Computed values

According to r²SCAN, amorphous nickel-tantalum-silicon (61 at.% Ni, 29 at.% Ta and 10 at.% Si) (remark: a learned potential made the glass) has a 300 K resistivity by the Kubo-Greenwood (KG) method of 180 μΩ cm.

According to r²SCAN, cubic Y3AgN [Pm-3m] has a ΔHf of -0.85 eV atom⁻¹.

At the PBEsol+DMFT level, cubic Mn8CN [Fm-3m] shows a long-time d-shell moment in the paramagnet (maximum over sites) of 3.899 μB and a maximum equal-time d-shell moment of 3.987 μB.

In experiments on Pb3O2(SO4) (P21/m), the volume is 16.23 Å³/atom (diffraction). At the r²SCAN level, monoclinic Pb3O2(SO4) [P2_1/m] shows a volume of 16.6 Å³/atom.